Experimental results

K4Si23 (Pm-3n, 54 atoms per cell, diffraction) by measurement -> unit cell volume 1093 Å³
K2Te (Fm-3m, Z = 4, diffraction) by measurement -> unit cell volume 541.7 Å³